crystal; space group; system; functional; result; experiment
In3AsTe3; R3m; temperature: 300, bands: hse06, carriers: holes, doping: 19; strained cells' stresses (r2SCAN+rVV10); longitudinal modulus C_L as entered in AMSET 57 GPa; -
SiGe3C4; P-43m; -; DFT (LDA); alloy formation enthalpy from the F-43m parent compounds SiC and GeC 4.929 meV atom⁻¹; -
HfWNbC3; P3m1; -; DFT (PBE); DOS near E_F (about ±0.2 eV) 0.346 states/eV per atom; -
antimony selenoiodide; R-3m; -; rev-vdW-DF2; volume 32.7 Å³/atom; SbSeI (Pnma): volume 31.15 Å³/atom (diffraction)
Li2BaSi; Pmmn; -; DFT (r2SCAN); calculated energy band gap 0.00 eV; -
KO3Cl; -; (010) film, about 8 Å thick, with S for the outermost O; HSE06@PBE; calculated energy band gap 4.72 eV; -
ZrMoN2; P-6m2; -; DFT (r2SCAN); "lowest zone-center optical phonon frequency (negative if imaginary) 130.3 1/cm; phonon-limited basal-plane resistivity at 300 K 64.23 μΩ-cm; phonon contribution to the c-axis resistivity at 300 K 105.3 μΩ-cm; dimensionless electron–phonon coupling λ_el-ph 0.549; mean free path of electrons at 300 K 3.001 nm"; -
CaZn2As2; P-3m1; at 2 gigapascals; PET-OMAD-S+D3(BJ) (machine-learned potential); volume 18.9 Å³/atom; CaZn2As2 (P-3m1) at ambient pressure: volume 21.03 Å³/atom (diffraction)
Li4Cu2Ga13; R3m; -; DFT (r2SCAN); "ρ 5.05 g cm⁻³; formation energy with respect to competing phases 101 meV atom⁻¹; cohesive energy per atom 2.82 eV atom⁻¹; DOS at E_F 0.16 per eV per atom"; -
HfTa2C3; P-3m1; Ti substituting for Hf, 1 in 4; DFT (PBE); "lattice parameter a 3.190 Å; unit cell dimension c 7.818 Å; mean dopant-site bond length (CN = 6) 2.255 Å; change in average atomic volume -1.450 %"; -
Cr3Fe3GeAs2; P-62m; -; DFT (PBE); net magnetic moment μ 0.00 μB/atom; -
Li3Au; Fm-3m; ε_[001] = +3%, uniaxial; DFT (r2SCAN); "DOS near E_F (about ±0.2 eV) 0.301 states/eV per atom; average Fermi velocity 7.886 10⁵ m/s; free-carrier plasma energy averaged over all directions 6.091 eV; Drude ħω_p (ab-plane component) 6.073 eV; c-axis unscreened plasma energy 6.126 eV; ΔE vs. the undeformed cell 0.438 meV atom⁻¹"; -
YAuBi; F-43m; -; r2SCAN+rVV10; net magnetic moment μ 0.00 μB/atom; -
Rb8Sb2O9; P-1; -; DFT (r2SCAN); "ρ 3.99 g cm⁻³; cohesive energy per atom 3.51 eV atom⁻¹"; -
Ag3I2Br; Pmmm; -; r2SCAN+rVV10; volume 26.5 Å³/atom; -
elpasolite (dipotassium sodium hexafluoroaluminate); -; -; DFT (PBEsol); "ν (Hill average) 0.249; speed of sound (longitudinal, polycrystalline) 5.494 km/s; aggregate shear-wave velocity V_S 3.178 km/s; Debye temperature from elastic constants 442.4 K"; -
CsSb2F7; C2; without spin polarization; DFT (r2SCAN); "ρ 4.22 g cm⁻³; cohesive energy per atom 3.83 eV atom⁻¹"; -
LaFe2Si2; I4/mmm; double counting: fixed, kelvin: 600; PBEsol+DMFT at 600 K with a fixed double counting, paramagnetic; "paramagnetic DMFT band gap 0.0 eV; correlation-induced mass enhancement calculated with DMFT 1.8; electronic specific heat coefficient γ per formula unit from dynamical mean-field theory 22.1 mJ/(mol K²); DMFT persistent local moment 0.8 μ_B; DMFT local moment μ_loc (instantaneous) 1.93 μ_B"; -
Pd4Au3Zn3Sn2; P-3m1; without spin polarization; DFT (r2SCAN); "ρ 12.31 g cm⁻³; cohesive energy per atom 3.47 eV atom⁻¹; DOS at E_F 0.315 per eV per atom"; -
CoTaO4; P2/c; -; DFT (r2SCAN); net magnetic moment μ 0.00 μB/atom; -
Li3Cu; Pm-3m; -; DFT (PBEsol); heat of formation 0.07 eV atom⁻¹; -
LiMgRhPd; F-43m; -; DFT (PBE); volume 14.4 Å³/atom; -
Hf3RhIr2Bi3; P3m1; -; r2SCAN+rVV10; heat of formation -0.71 eV atom⁻¹; -
ZrCoSn; P-62m; -; DFT (r2SCAN); volume 17.6 Å³/atom; volume 17.48 Å³/atom (diffraction)
hexagonal nickel(II) telluride; -; -; DFT (PBEsol); "elastic stiffness c33 176.8 GPa; elastic stiffness c44 31.81 GPa; free-carrier plasma energy averaged over all directions 6.015 eV; Drude ħω_p (ab-plane component) 5.623 eV; c-axis unscreened plasma energy 6.729 eV; ρ × λ (directional average) 8.013 10⁻¹⁶ Ω m²"; -
Rb4Ta3SbO12; C2; -; DFT (r2SCAN); "electronic part of the relative permittivity (ε_el) 3.34; lowest Γ-point optical vibrational wavenumber 46 1/cm; frequency of the highest optical mode at the Γ point (LO–TO splitting included) 883 1/cm; average polar-mode frequency ⟨ω⟩ 113 1/cm"; -
LiHoS2; R-3m; -; r2SCAN+rVV10; "ρ 4.95 g cm⁻³; formation energy with respect to competing phases -58 meV atom⁻¹"; -
RbBF4; I41/amd; -; DFT (r2SCAN); "ρ 3.22 g cm⁻³; formation energy with respect to competing phases -295 meV atom⁻¹; cohesive energy per atom 4.99 eV atom⁻¹"; -
Ba2Mg(BO3)2; R-3m; -; DFT (r2SCAN); "conduction-band density of states effective mass 2.92 m_e; m*_e along the lightest axis 0.63 m_e; m*_e along the heaviest axis 1.42 m_e; splitting between the lowest and next conduction bands at the conduction band minimum 0.23 eV; density of states effective mass of holes m_dh 1.88 m_e; hole effective mass in the lightest direction 1.13 m_e"; -
ZrIrSb; F-43m; element: Sb; PBEsol, harmonic; "softest optical mode frequency at q = 0 in GGA-PBEsol (negative if unstable) 173 1/cm; highest zone-centre vibrational frequency in PBEsol neglecting LO–TO splitting 203 1/cm; lowest phonon frequency at cell-doubling q-points (PBEsol, negative if imaginary) 90 1/cm; most negative phonon frequency (PBEsol, 0 if no imaginary modes) 0 1/cm; highest phonon frequency calculated with PBEsol 241 1/cm; ⟨ω_ph⟩ from PBEsol 160 1/cm"; -
FeO; I-4m2; -; r2SCAN+rVV10; volume 11.5 Å³/atom; FeO (R-3m): volume 10.07 Å³/atom (8 K, diffraction)
Co7Ge; Im-3m; double counting: fixed, kelvin: 1200; PBEsol+DMFT at 1200 K with a fixed double counting; magnetic-ion character at the poorer band edge in DMFT, set to 0 if gapless or if a wide band determines the gap 0.0 %; -